{"formula": "hexagonal Na6MnSe4", "sg": "P63mc", "xc": "r2SCAN+rVV10", "energy above hull [meV/atom]": 0.0, "cohesive energy [eV/atom]": 3.13, "density [g/cm³]": 3.15}
{"formula": "orthorhombic sodium nitrite (NaNO2)", "sg": "Imm2", "xc": "r2SCAN", "shear modulus [GPa]": 13.0, "Young's modulus [GPa]": 34.1, "Poisson ratio": 0.31, "density [g/cm³]": 2.21, "hydrostatic bulk modulus [GPa]": 28.6, "universal anisotropy index": 2.2, "experiment": "density = 2.168 g/cm³ (β, 298 K), bulk modulus = 21.9 GPa (single crystal, X-ray diffraction in a diamond anvil cell)"}
{"formula": "anatase titanium dioxide", "case": "migration of the He interstitial, q=0", "xc": "HSE06", "migration barrier (in all three dimensions) [eV]": 0.18}
{"formula": "tetragonal tricadmium silicate (Cd3SiO5)", "sg": "P4/nmm", "case": "n-type conduction", "xc": "HSE06 with spin–orbit coupling", "Seebeck coefficient at 300 K (doping 1e+18 per cm³) [μV/K]": -337, "Seebeck coefficient at 300 K (doping 1e+19 per cm³) [μV/K]": -155, "Seebeck coefficient at 300 K (doping 1e+20 per cm³) [μV/K]": -42}
{"formula": "monoclinic RbPbVS4", "sg": "P21/m", "xc": "r2SCAN+rVV10 shifted to the HSE06 gap", "refractive index at 589 nm (nearly perpendicular to the ab plane)": 2.60, "refractive index at 589 nm (along b)": 2.81, "refractive index at 589 nm (at 4° from a)": 3.01}
{"formula": "monoclinic Ba2Pd6ZnAs", "sg": "C2/m", "xc": "r2SCAN", "elastic constant (C11) [GPa]": 118, "elastic constant (C12) [GPa]": 62.1, "elastic constant (C13) [GPa]": 60.3, "elastic constant (C22) [GPa]": 107, "elastic constant (C23) [GPa]": 61.1, "elastic constant (C33) [GPa]": 107}
{"formula": "Ta2Pd", "sg": "Fmmm", "case": "neutral Ta-on-Pd antisite, 27-atom cell, Ta-rich", "xc": "HSE06", "remark": "doubtful: it includes the strain energy of another functional's geometry", "formation energy [eV]": 1.02}
{"formula": "monoclinic KMn(CN)3", "sg": "P21/c", "xc": "r2SCAN", "other spins edge below the valence band top [eV]": 0.79, "other spins edge above the conduction band bottom [eV]": 2.25}
{"formula": "monoclinic FrAu2CuS2", "sg": "C2/m", "xc": "HISS", "theoretical band gap [eV]": 2.41}
{"formula": "RbOsF6", "sg": "R-3", "xc": "r2SCAN shifted to the HSE06 gap", "onset of direct absorption at 1 per μm [eV]": 3.83, "theoretical onset above band gap [eV]": 0.00, "onset of direct absorption at 10 per μm [eV]": 3.86, "direct absorption at 589 nm [per μm]": 0.00, "efficiency of an ideal solar cell 0.5 μm thick by direct absorption [%]": 0.2}
{"formula": "rhombohedral ordered CsPbAs0.5P0.5", "sg": "R3m", "case": "2/2 superlattice", "xc": "PET-OMAD-S (machine-learned potential)", "volume [Å³ per atom]": 35.4}
{"formula": "monoclinic ZrCoZn3", "sg": "P21/m", "xc": "r2SCAN", "plasma frequency [eV]": 2.39, "rms Fermi velocity [×10⁵ m/s]": 2.58, "resistivity times mean free path [×10⁻¹⁶ Ω m²]": 24.4, "lowest plasma frequency [eV]": 2.15, "highest plasma frequency [eV]": 2.52, "resistivity times mean free path along best axis [×10⁻¹⁶ Ω m²]": 22.7}